{"formula": "FeKO2", "sg": "Pbca", "lab value": "formation enthalpy = -691 kJ/mol (298 K, thermochemical tables)", "xc": "HSE06+D3", "formation energy [eV/atom]": -1.8}